Calculated properties

Crystal, Symmetry, Method, Result, expt.
V5CrGe2, #115, r²SCAN, largest sphere-integrated spin magnetisation 1.50 μ_B, -
CrTa2O5N, #1, r2SCAN+U, largest sphere-integrated spin magnetisation 2.44 μ_B, -
Li7CrN4, #137, r²SCAN, largest sphere-integrated spin magnetisation 0.76 μ_B, -
MnV2O4, #14, r2SCAN+U, largest sphere-integrated spin magnetisation 4.28 μ_B; ΔE (lowest non-altermagnetic order minus lowest altermagnetic order) -29 meV per magnetic atom, "MnV2O4 (Fd-3m): ordered moment 4.2 μB (for Mn, roughly, at 5 K, by neutron diffraction, on a powder)"
Mn4AuGeC2, #187, r²SCAN, largest sphere-integrated spin magnetisation 2.63 μ_B; ΔE (lowest non-altermagnetic order minus lowest altermagnetic order) -16 meV per magnetic atom, -
LaGdOs2P2O2, P4mm, r²SCAN, largest sphere-integrated spin magnetisation 6.85 μ_B, -
Li4RuTcO6, #5, r²SCAN, largest sphere-integrated spin magnetisation 1.25 μ_B, -
Sr2MnPt4Ge3, #115, r²SCAN, largest sphere-integrated spin magnetisation 3.97 μ_B, -